Simulation summary

Compound; Symmetry; System; Functional; Volume [Å³/atom]; experiment
tetragonal LaTaRu; P4/nmm; -; DFT-r2SCAN; 23.1; -
tetragonal HfTiTaNb; P4mm; -; DFT-r2SCAN; 19.0; -
LaAu2Zn5; Immm; -; DFT-r2SCAN; 18.7; -
tetragonal Y3Hg2Ga; P4/mmm; -; DFT-r2SCAN; 24.6; -
lead feldspar (PbAl2Si2O8); C2/c; -; DFT-r2SCAN; 13.8; -
monoclinic C2H4ClF6OSb; P21/c; -; r2SCAN+rVV10; 12.3; -
hexagonal WP; P63/mmc; -; MS1; 17.6; WP (Pnma): volume = 14.39 Å³/atom (diffraction)
orthorhombic Ti2NbCo8Al; Fmmm; -; SevenNet-0 (machine-learned potential); 12.1; -
monoclinic SrCaO4; C2; under biaxial strain of -1.5% in the (001) plane; DFT-PBEsol; 13.5; -
tetragonal LaPd4In2; I4/mmm; -; DFT-r2SCAN; 19.3; -
C5H9Cl5MoNO2; P21; -; r2SCAN+rVV10; 12.9; volume = 13.18 Å³/atom (100 K, diffraction)
tetragonal BaLa2PtO5; P4/mbm; -; DFT-r2SCAN; 15.8; volume = 15.73 Å³/atom (diffraction)
monoclinic SrSbAs; P21/m; -; r2SCAN+rVV10; 28.6; -
trigonal Fe4CoAl; P3m1; -; DFT-r2SCAN; 11.8; -
PrVO3; P21/c; -; r2SCAN+U; 12.0; PrVO3 (Pm-3m): volume = 11.77 Å³/atom (diffraction)
trigonal Tl2Ga2S3Te; P3m1; -; rVV10; 28.1; -
rhombohedral CdGeN2; R-3m; -; DFT (LDA); 15.6; -
Hg3BeSe4; I-42m; -; r2SCAN+rVV10; 25.3; -
orthorhombic RbMnZrS3; Cmcm; -; DFT-r2SCAN; 23.7; -
trigonal GeS2; P3121; -; DFT-PBEsol; 22.5; GeS2 (I-42d): volume = 22.88 Å³/atom (diffraction)
rhombohedral FrKF2; R-3m; -; PET-MAD-S 1.6 (machine-learned potential); 24.5; -
Fe5Co3; R32; -; DFT-r2SCAN; 11.6; -
monoclinic TaPtSe4; P2/m; 2 GPa; r2SCAN+D3(BJ); 21.6; -
tetragonal YScSi; P4/nmm; -; MACE-MPA-0 (machine-learned potential); 22.7; -
tetragonal TaZnGaAl; I-4m2; -; MACE-MPA-0 (machine-learned potential); 15.4; -
Ge3S2Te4; P3m1; at 2 GPa; vdW-DF3-opt2; 23.6; -
hexagonal RbYbSe2; P63/mmc; -; PET-OMat-S (machine-learned potential); 30.2; -
monoclinic ZrNbS4; P2/m; -; r2SCAN+rVV10; 21.5; -
monoclinic BaSnO3; P21/c; -; DFT-r2SCAN; 15.1; BaSnO3 (Pm-3m): volume = 13.87 Å³/atom (diffraction)
pyrochlore Y2Hf2O7; Fd-3m; -; DFT-r2SCAN; 13.0; -
tetragonal SrWO4; -; -; optB86b-vdW; 14.7; -
cubic CaNi4Sb12; Im-3; -; DFT-r2SCAN; 23.4; -